Within r2SCAN, the (001) surface of Ti5O2 (space group C2/c) (5.4 Å film) is found to have a calculated band gap of 0.00 eV.
Within HSE06, CrScO2 (space group P2/c) is found to have a calculated band gap of 0.28 eV.
Within r2SCAN, Zn3Rh4As (space group P4/mmm) is found to have a calculated band gap of 0.00 eV.
FrCaBiCl6 (space group P312) was studied in HSE06, where its calculated band gap equals 5.10 eV.
Within HSE06, Fe2TmO4 (space group C2/m) (remark: 4f levels left out) is found to have a calculated band gap of 0.86 eV.
When MgTe (F-43m) is measured, the band gap is 3.6 eV. Within HSE06, magnesium telluride (space group F-43m) is found to have a calculated band gap of 3.33 eV.
Within r2SCAN, Th2Ni3ZnSi4 (space group P-4m2) is found to have a calculated band gap of 0.00 eV.
A random alloy of Mn1.5Ca0.5SiO4 (space group Pnma) was studied in HSE06, where its calculated band gap equals 3.89 eV.
Within r2SCAN, GaZn3Ni3 (space group R-3m) is found to have a calculated band gap of 0.00 eV.
K2GeO2 (space group P-1) was studied in HSE06, where its calculated band gap equals 2.71 eV.
In experiments on NiMnO3 (rhombohedral, R-3), the band gap is 2.2 eV (nanostructure, UV-visible absorption). ilmenite-type NiMnO3 was studied in ωB97X, where its calculated band gap equals 8.24 eV.
Within PBEsol, ordered Cd0.125Zn0.875Te (space group R3m) is found to have a calculated band gap of 0.93 eV.
Within PBEsol, MgCaSe2 (space group P4/mmm) is found to have a calculated band gap of 1.29 eV.
Within HSE06, ZnAlBS4 (space group I-4) is found to have a calculated band gap of 4.06 eV.
Within r2SCAN, CdHg4Se2Te3 (space group I-4m2) is found to have a calculated band gap of 0.00 eV.
AuCs4Br3 (space group Cmmm) was studied in r2SCAN+rVV10, where its calculated band gap equals 3.66 eV.
Within r2SCAN, SrIrF6 (space group Fm-3m) is found to have a calculated band gap of 0.43 eV.
Within r2SCAN, RuHoB4 (space group Pbam) (remark: 4f levels left out) is found to have a calculated band gap of 0.00 eV.
In the lab, ZnAg2GeS4 (phase not stated) shows a band gap of 2.5 eV (powder). ZnAg2GeS4 (space group P-42m) was studied in HSE06, where its calculated band gap equals 1.59 eV.
SnAc2Cl2 (space group P-3m1) was studied in HSE06, where its calculated band gap equals 0.90 eV.
Ga2CuAsS2 (space group I-4m2) (+2% [100] uniaxial strain) was studied in HSE06, where its calculated band gap equals 1.01 eV.
C6H22Cl4N2Sn (space group P-1) was studied in HSE06, where its calculated band gap equals 5.69 eV.
Within HSEsol, MgNaAsO4 (space group I-4) is found to have a calculated band gap of 5.79 eV.
Within r2SCAN, ordered Na2Ba0.5Sr0.5O2 (space group P-3m1) is found to have a calculated band gap of 3.42 eV.